At the r2SCAN+rVV10 level, the (71-2) surface of Ba6TeSe2S3 (C2/m) (ending in Ba2SeS (out of Ba6TeSe2S3) over Ba6TeSe2S3 and, on the other side, ending in Ba4TeSeS2 (out of Ba6TeSe2S3) over Ba6TeSe2S3) shows a mean surface excess energy per unit area of 0.66 J/m², a filled surface-state level above E_v of 0.29 eV and an average isotropic surface stress (positive = tensile) of 0.4 N/m.

At the r2SCAN+rVV10 level, C10H22O4 (P21/c, #14) shows a hydrostatic pressure coefficient of the energy gap of 227 meV/GPa, a theoretical derivative of the band gap with respect to ln V of -3.68 eV and an incompressibility K of 16.2 GPa.

At the PBEsol+U level, AlAsO4 (F-43m, #216) shows an atomic volume of 20.1 A^3/atom. As measured, AlAsO4 (P3121) has a volume of 13.68 Å³/atom (diffraction).

According to r²SCAN, a-S0.8As0.12Ge0.08 (remark: a learned potential made the glass) has a static relative permittivity of 5.641.

At the r²SCAN level, orthorhombic CaHfO3 (Pnma) shows a wavenumber of the highest-lying longitudinal polar phonon of 718 1/cm.

At the HSE level, Tl2UOs3O12 (R-3m, #166) shows a theoretical energy band gap of 0.00 eV.

At the GGA-PBEsol level, Ti6GaSb (Pm-3) shows an atomic volume of 16.4 A^3/atom.

At the EV93 level, a neutral missing germanium atom (v_Ge) (site 2 of 2) in Ge4HfSnO8 (P2/m, #10) (42-atom supercell) (remark: doubtful: the result may have an error that comes from the set-up or the analysis) shows a largest single-site spin moment (m_max) of 0.250 μ_B.

At the r2SCAN+SOC level, Au2Mn (I4/mmm, #139) shows a theoretical energy band gap of 0.00 eV.

At the r2SCAN+SOC level, InGaTe3 (Cc) (remark: doubtful: it includes the strain energy of another functional's geometry) shows a formation energy of -0.42 eV atom⁻¹.

At the EAM (force field) level, Ti4Al3 (P6/mmm, #191) (+1.5% [1-100]/[0001] shear strain) (remark: doubtful: it relaxed to a cell whose proportions differ from the given one's by over 8%) shows a lowest q = 0 optical phonon frequency ν_opt (minus sign if imaginary) of 140.9 1/cm.

According to r²SCAN, 99Ru Mössbauer spectroscopy of Y13Ru2 (P-1, #2) has a Ru Mössbauer shift δ (w.r.t. Ru metal) of 0.36 mm/s, a ruthenium nuclear quadrupole coupling e²Qq of -0.10 mm/s, an electric field gradient (EFG) V_zz at ruthenium nuclei of -1.27 ×10²¹ V/m² and an asymmetry parameter η of the Ru EFG tensor of 0.79.